Simulation summary

ordered In0.25Ga0.75Te0.5Se0.5 (space group P3m1) by DFT-HSE06 (remark: doubtful: the step to a band edge, which was taken from another method's bands, may not hold here) -> calculated widest gap near the Fermi level 0.526 eV, calculated gap between filled and empty levels 0.526 eV
Ca5Sn3 (space group P63/mcm) by DFT-r2SCAN -> density 3.58 g/cm³, energy above competing phases 47 meV/atom, cohesive energy 3.24 eV/atom, states at Fermi level 0.76 per eV per atom
rock-salt tantalum(IV) carbide (space group Fm-3m), +1% (001) biaxial strain by revPBE -> density of states within about 0.2 eV of the Fermi level 0.318 states/eV per atom, mean Fermi velocity 9.495 10⁵ m/s, energy relative to the unstrained cell 5.962 meV/atom, mean in-plane stress, positive in tension 7.702 GPa
fluorite ceric oxide, +0.75% (001) biaxial strain by DFT-PBEsol -> lowest optical phonon at the zone centre (negative if imaginary) 271.0 cm⁻¹
BiPd4Te3 (space group P-6m2) by DFT-r2SCAN -> bulk modulus 104 GPa
titanium (space group P6/mmm), -0.5% (0001) biaxial strain by DFT-r2SCAN -> lowest optical phonon at the zone centre (negative if imaginary) 153.2 cm⁻¹, resistivity from phonons at 300 K (in the basal plane) 54.70 μΩ cm, resistivity from phonons at 300 K (along c) 53.24 μΩ cm, electron-phonon coupling constant λ 0.397, electrons' mean free path at 300 K 3.586 nm [experiment: unstrained Ti (P63/mmc): resistivity = 45.35 μΩ cm (single crystal, in the basal plane, 273 K), electron–phonon coupling constant = 0.38 (empirical, from tunnelling, Tc and specific heat); unstrained Ti (hexagonal, P63/mmc): resistivity = 48 μΩ cm (single crystal, along c, 298 K)]
Y5PdTe4 (space group R-3m) by r²SCAN, from the optical spectrum -> plasma energy of the free electrons 2.74 eV
YNiSi (space group P-6m2) by DFT-r2SCAN -> share of sunlight that a flat surface absorbs 38 %, plasmonic quality −ε1/ε2 at 633 nm 0.71, reflectance at 633 nm 66 %, contrast of the reflectance between polarisations at 633 nm 9 points, ratio of the second-greatest to the greatest of the three principal plasma energies 1